{"compound": "Sc3Pt4In", "space_group": "Pmma", "method": "DFT-r2SCAN", "absorptive part of the interband relative permittivity at 0.5 eV": 97, "absorptive part of the interband relative permittivity at 0.75 eV": 45, "absorptive part of the interband relative permittivity at 1 eV": 33, "absorptive part of the interband relative permittivity at 1.25 eV": 16, "absorptive part of the interband relative permittivity at 1.5 eV": 9.1, "absorptive part of the interband relative permittivity at 2 eV": 5.5}
{"compound": "AsSe₂", "space_group": "C2/m", "method": "HSE06 + spin-orbit coupling", "conductivity-to-relaxation-time ratio (undoped, most conductive direction, 600 K) [×10¹⁸ per Ω m s]": 0.00087, "conductivity-to-relaxation-time ratio (undoped, most conductive direction, 900 K) [×10¹⁸ per Ω m s]": 0.046, "second-largest principal value of intrinsic σ/τ at 600 K [×10¹⁸ per Ω m s]": 0.00053, "second-largest principal value of intrinsic σ/τ at 900 K [×10¹⁸ per Ω m s]": 0.029, "σ_3/τ (undoped, 600 K) [×10¹⁸ per Ω m s]": 8.6e-05, "σ_3/τ (undoped, 900 K) [×10¹⁸ per Ω m s]": 0.0049}
{"compound": "ordered SnSe₀.₇₅S₀.₂₅", "space_group": "Pmn2₁", "method": "r2SCAN+rVV10", "E_hull [meV per atom]": 56, "atomisation energy per atom [eV atom⁻¹]": 3.56, "density [g cm⁻³]": 5.71, "E_form (SOC) [eV atom⁻¹]": -0.423}
{"compound": "ZnC", "space_group": "P-3m1", "method": "r2SCAN+rVV10", "single-crystal elastic constant C11 [GPa]": 527, "single-crystal elastic constant C12 [GPa]": 105, "single-crystal elastic constant C13 [GPa]": 7.5, "single-crystal elastic constant C33 [GPa]": 34.0, "single-crystal elastic constant C44 [GPa]": 3.3, "single-crystal elastic constant C14 [GPa]": 1.7}
{"compound": "YPtAl₅", "space_group": "P4/mmm", "method": "DFT-r2SCAN", "atomic volume [Å3/atom]": 18.2}
{"compound": "YCo₂Ga₅", "space_group": "Immm", "method": "DFT-r2SCAN", "E_f [eV atom⁻¹]": -0.35}
{"compound": "La₂YSnO", "space_group": "P4/mmm", "method": "DFT-r2SCAN", "absorptive part of the interband relative permittivity at 0.5 eV": 45, "absorptive part of the interband relative permittivity at 0.75 eV": 42, "absorptive part of the interband relative permittivity at 1 eV": 28, "absorptive part of the interband relative permittivity at 1.25 eV": 23, "absorptive part of the interband relative permittivity at 1.5 eV": 13, "absorptive part of the interband relative permittivity at 2 eV": 11}
{"compound": "TeSeO", "space_group": "P2₁/m", "method": "r2SCAN+rVV10 shifted to the HSE06 gap", "computed energy difference ΔE (absorption onset minus band gap) [eV]": 0.24, "absorption threshold for vertical transitions at α = 10 μm⁻¹ [eV]": 2.66, "α_dir(589 nm) [per μm]": 0.42, "maximum theoretical PV efficiency for a 0.5-micrometer-thick absorber (direct absorption only) [%]": 16.4}
{"compound": "TiRuS3", "space_group": "P6322", "method": "r2SCAN+rVV10", "atomic volume [Å3/atom]": 16.1}
{"compound": "T′-lanthanum cuprate", "system": "(100) biaxial strain, ε = -1.5%", "method": "DFT-PBEsol", "remark": "without LO-TO splitting", "top zone-centre optical mode [1/cm]": 492, "experiment": "unstrained La2CuO4 (Cmce): highest zone-centre phonon = 684 cm⁻¹ (10 K, infrared reflectance with Kramers-Kronig analysis)"}
{"compound": "tetragonal Ni₃P(110) on pyrite-type PtAs₂(100)", "method": "r2SCAN+rVV10", "shortest distance across the interface [Å]": 2.22, "interface dipole [eV]": -0.315}
{"compound": "PbMgSn₃Se₂Te₃", "space_group": "Amm2", "method": "PET-OMat-S (machine-learned potential)", "atomic volume [Å3/atom]": 30.6}
{"compound": "CeB₂C₂", "space_group": "P4/mbm", "method": "DFT-r2SCAN", "electric field gradient V_zz at B [×10²¹ V/m²]": 1.42, "(V_xx − V_yy)/V_zz at the B site": 0.21, "B quadrupolar coupling magnitude [MHz]": 1.39, "highest NQR transition frequency for B [MHz]": 0.700, "electric field gradient V_zz at C [×10²¹ V/m²]": 1.89, "(V_xx − V_yy)/V_zz at the C site": 0.09}
{"compound": "Ca₂LaTaN₄", "space_group": "Pmn2₁", "system": "conduction-band electrons", "method": "r2SCAN + spin-orbit coupling", "Seebeck coefficient at 900 K and a carrier concentration of 1e+18 cm⁻³ [μV K⁻¹]": -678, "Seebeck coefficient at 900 K and a carrier concentration of 1e+19 cm⁻³ [μV K⁻¹]": -480, "Seebeck coefficient at 900 K and a carrier concentration of 1e+20 cm⁻³ [μV K⁻¹]": -286, "Seebeck coefficient at 900 K and a carrier concentration of 1e+21 cm⁻³ [μV K⁻¹]": -126}
{"compound": "hexagonal Si₃N₄(0001) on cubic PbSe(111), lattice match 2", "method": "r2SCAN+rVV10", "W_sep [J/m^2]": 1.52, "shortest distance across the interface [Å]": 2.42, "interface dipole [eV]": 1.73}
{"compound": "Y₃Pd₂Al₇", "space_group": "R3̄m", "system": "under uniaxial strain of -1% in the [0001] direction", "method": "DFT-PBEsol", "atomic volume [Å3/atom]": 18.4}
{"compound": "tetratin triphosphide (Sn₄P₃)", "space_group": "R3̄m", "method": "DFT-r2SCAN", "single-crystal elastic constant C11 [GPa]": 121, "single-crystal elastic constant C12 [GPa]": 36.0, "single-crystal elastic constant C13 [GPa]": 25.8, "single-crystal elastic constant C33 [GPa]": 82.5, "single-crystal elastic constant C44 [GPa]": 45.6, "single-crystal elastic constant C14 [GPa]": 12.1}
{"compound": "CsMo3Se3", "space_group": "P63/m", "method": "r2SCAN + spin-orbit coupling", "remark": "The undoped crystal's own electrons and holes change the coefficient by 10 μV/K or more up to 10²⁰ per cm³ at 300 K, up to 10²⁰ at 600 K and up to 10²⁰ at 900 K, and the second set's often at heavier doping and lower temperature too. Those values, of which some even have their sign reversed, hang on the gap, and on giving electrons and holes the same relaxation time. r2SCAN usually makes a gap too narrow. HSE06 gives these bands a gap of 0.02 eV", "σ_aa/τ at zero doping and T = 300 K [×10¹⁸ per Ω m s]": 0.0054, "σ_aa/τ at zero doping and T = 600 K [×10¹⁸ per Ω m s]": 0.021, "σ_aa/τ at zero doping and T = 900 K [×10¹⁸ per Ω m s]": 0.053, "intrinsic σ/τ along c at 300 K [×10¹⁸ per Ω m s]": 160, "intrinsic σ/τ along c at 600 K [×10¹⁸ per Ω m s]": 190, "intrinsic σ/τ along c at 900 K [×10¹⁸ per Ω m s]": 190}
{"compound": "NiPd₅In₂", "space_group": "P4/mmm", "system": "j: 0.1, double counting: following, kelvin: 600", "method": "PBEsol+DMFT at 600 K with J = 0.1 eV, paramagnetic", "band gap of the paramagnetic state from DMFT [eV]": 0.0, "largest long-lived local moment along one axis in paramagnetic DMFT [Bohr magnetons]": 0.80, "maximum DMFT instantaneous local moment √⟨m_z²⟩ [Bohr magnetons]": 1.08}
{"compound": "sperrylite (platinum diarsenide)", "method": "r2SCAN + spin-orbit coupling", "remark": "The undoped crystal's own electrons and holes change the coefficient by 10 μV/K or more up to 10¹⁹ per cm³ at 600 K and up to 10¹⁹ at 900 K, and the second set's often at heavier doping and lower temperature too. Those values hang on the gap, and on giving electrons and holes the same relaxation time. r2SCAN usually makes a gap too narrow. HSE06 gives these bands a gap of 0.64 eV", "undoped Seebeck coefficient α at 300 K (scattering rate ∝ DOS) [μV K⁻¹]": -560, "undoped Seebeck coefficient α at 600 K (scattering rate ∝ DOS) [μV K⁻¹]": -293, "undoped Seebeck coefficient α at 900 K (scattering rate ∝ DOS) [μV K⁻¹]": -197}
{"compound": "Pb₅SSe₂Te₂", "space_group": "R3̄m", "method": "SOGGA11-X", "computed band gap [eV]": 2.20}
{"compound": "La₈AgAl₂", "space_group": "Immm", "method": "DFT-r2SCAN", "⟨V_Bader⟩(La) [Å³]": 30.4, "⟨V_Bader⟩(Ag) [Å³]": 34.6, "⟨V_Bader⟩(Al) [Å³]": 33.5}
{"compound": "Mg₅CrS₆", "space_group": "C2/m", "method": "r2SCAN shifted to the HSE06 gap", "refractive index n at 16° from [100] (λ = 589 nm)": 2.30, "n (λ = 589 nm, E at 35° to c)": 2.34, "refractive index n_b at 589 nm": 2.35}
{"compound": "TbCrSi", "space_group": "P6̄2m", "method": "DFT-r2SCAN", "remark": "4f moments left out", "net magnetization [μB/atom]": 0.00}